- Li4Be3As3ClO12 (P-43n, 46 atoms per cell, 298 K, diffraction): volume of the unit cell (measured) 558.8 Å³, or 12.15 Å³ per atom
- TiO2 (rutile, P42/mnm, 6 atoms per cell, powder, XRD Rietveld): volume of the unit cell (measured) 62.23 Å³, or 10.37 Å³ per atom
- TiB2 (AlB2 type, P6/mmm, 3 atoms per cell): volume of the unit cell (measured) 25.68 Å³, or 8.56 Å³ per atom
- (TaSe4)2I (tetragonal, I422, Z = 4, X-ray diffraction): volume of the unit cell (measured) 1165 Å³, or 26.48 Å³ per atom
- C3H8O3N6 (P212121, Z = 4, 85 K, diffraction): volume of the unit cell (measured) 767.3 Å³, or 9.59 Å³ per atom
- CePdMg (P-62m, Z = 3, X-ray diffraction): volume of the unit cell (measured) 209.2 Å³, or 23.25 Å³ per atom
- Na5UH3S4O19 (P-1, Z = 2, 293 K, diffraction): volume of the unit cell (measured) 801.7 Å³, or 12.53 Å³ per atom
- NiH10C4S2N8 (C2/c, 100 atoms per cell, 295 K, diffraction): volume of the unit cell (measured) 990.8 Å³, or 9.91 Å³ per atom
- PuRh3C (filled Cu3Au (perovskite) type, Pm-3m, Z = 1): volume of the unit cell (measured) 68.82 Å³, or 13.76 Å³ per atom
- LaSO (Pbcm, Z = 8, diffraction): volume of the unit cell (measured) 465.5 Å³, or 19.40 Å³ per atom
- CdIn2O4 (alloy, Fd-3m, Z = 8, combined neutron and X-ray Rietveld refinement): volume of the unit cell (measured) 769.9 Å³, or 13.75 Å³ per atom
- WSi2 (alpha, tetragonal MoSi2-type, I4/mmm, 6 atoms per cell, 100 K, single crystal X-ray diffraction): volume of the unit cell (measured) 80.86 Å³, or 13.48 Å³ per atom